LiFeP2O7 (P21) / the RPA on formation and cohesion (on r²SCAN's orbitals) / cohesive energy by the RPA: 4.97 eV per atom
PdSnS (P213) / DFT (r2SCAN) / gap slope with pressure: 5.3 meV/GPa / calculated gap slope with log volume: -0.55 eV / calculated least direct gap slope with log volume: -0.71 eV / hydrostatic bulk modulus: 103 GPa
t-HfO2 / r²SCAN+rVV10 / density: 10.61 g/cm³ / energy above competing phases: 41 meV/atom / cohesive energy: 7.95 eV/atom; vs measured: HfO2 (monoclinic, P21/c): cohesive energy = 7.6959 eV per atom (0 K); HfO2 (phase not stated): density = 10.108 g/cm³ (X-ray diffraction)
Li2SrHfCl8 (P-1) / r²SCAN+rVV10 / formation energy: -2.3 eV/atom
C6H10N4O6 (C2/c) / r²SCAN+rVV10 / volume: 9 Å³/atom; vs measured: volume = 9.65 Å³/atom (100 K, diffraction)
Ba2GaGeAs (P21/m) / r²SCAN+rVV10 / interband onset: 0.47 eV / sunlight absorbed by an opaque piece: 61 % / daylight through a 10 nm film: 38 % / width of hyperbolic range: 0.00 eV / mean interband ε2 from 800 to 2500 nm: 11
RbHf2Se6 (Immm) / r²SCAN+rVV10 / formation energy: -1.3 eV/atom
RbC8 (Fddd), mobile electrons / r²SCAN + spin-orbit coupling (remark: The undoped crystal's own electrons and holes change the coefficient by 10 μV/K or more up to 10²⁰ per cm³ at 300 K, up to 10²⁰ at 600 K and up to 10²¹ at 900 K, and the second set's often at heavier doping and lower temperature too. Those values hang on the overlap, and on giving electrons and holes the same relaxation time. r2SCAN can close a real gap. HSE06 gives these bands no gap) / Seebeck coefficient at 600 K (doping 1e+18 per cm³): -14 μV/K / Seebeck coefficient at 600 K (doping 1e+19 per cm³): -14 μV/K / Seebeck coefficient at 600 K (doping 1e+20 per cm³): -13 μV/K / Seebeck coefficient at 600 K (doping 1e+21 per cm³): -12 μV/K
SnH4 (C2/c) / r²SCAN+rVV10 / volume: 15 Å³/atom
ordered Hf0.5Zr0.5O2 (Pc), (V(O) + V(Zr)) complex, ordered arrangement of the alloy atoms / PBE0 / transition level above valence band (-2/-3): 5.43 eV / transition level above valence band (-3/-4): 5.76 eV
Y6AlSe4 (Cmcm) / hybrid DFT (HSE06) / sizes of the largest moments within atomic spheres (Y): 0.12 μB
VSe (P63/mmc), -1.6% isotropic strain within the (0001) plane / DFT (PBEsol) (remark: not the ground state) / lowest optical phonon at the zone centre (negative if imaginary): 162.6 cm⁻¹
GaVO4 (Cmcm), -1.5% uniaxial strain along [100] / PET-OMat-S+D3(BJ) (machine-learned potential) / energy relative to the unstrained cell: 1.555 meV/atom / uniaxial stress, positive in tension: -2.790 GPa
Sr3In2Bi4 (C2/c) / r²SCAN+rVV10 / states at Fermi level with spin-orbit coupling: 0.03 per eV per atom
Sn4Pb2STe5 (P3m1), +1.5% uniaxial strain along [11-20] / MACE-MPA-0 (machine-learned potential) / energy relative to the unstrained cell: -0.013 meV/atom / uniaxial stress, positive in tension: 0.548 GPa
Ca2MgZn4Si3 (P-4m2) / DFT (r2SCAN) / reflectance (450 nm): 53 % / reflectance (550 nm): 49 % / reflectance (633 nm): 49 % / reflectance (650 nm): 48 %